Within PBEsol, YKS2 in R-3m, #166 is found to have an elastic modulus C33 of 77.48 GPa, an elastic modulus C44 of 28.72 GPa, a ν_VRH of 0.237, a longitudinal sound velocity v_l (polycrystalline) of 5.232 km/s, a S-wave velocity of the polycrystalline material of 3.073 km/s and a Debye temperature (elastic) of 346.6 K.
Within r2SCAN+rVV10, RhSc3O6 in C2/m, #12 is found to have an average volume per atom of 11.7 Å3/atom.
ReMn6Ir6 in Immm was studied in r2SCAN, where its largest site-resolved magnetic moment equals 3.55 Bohr magnetons, its magnetisation μ_0M equals 0.00 T, its magnitude of the spin polarization at the Fermi level equals 0.0 % and its E(lowest non-FM order) − E(FM) equals -364 meV per magnetic atom.
Within r2SCAN+rVV10, SnEuBr4 in R-3m, #166 is found to have a ΔH_f of -1.52 eV per atom.
Within r2SCAN+rVV10, SiI2 in P21/m, #11 is found to have an average volume per atom of 39.0 Å3/atom.
B3N2P in I-4m2, #119 (+1% biaxial strain parallel to (100)) was studied in MACE-MPA-0+D3(BJ) (machine-learned potential), where its E_strain equals 2.312 meV atom⁻¹ and its average of the two in-plane principal stresses (tension taken as positive) equals 4.924 GPa.
Within r2SCAN, AlB2-type HfB2 in P6/mmm (at 5 GPa) is found to have a near-Fermi-level density of states (DOS, window half-width ≈ 0.2 eV) of 0.096 states/eV per atom.
When WSe2 (P63/mmc) is measured, the formation enthalpy is -190 kJ/mol (at 298 K). WSe2 in P63/mmc was studied in HSE06+D3, where its ΔH_f equals -0.64 eV per atom.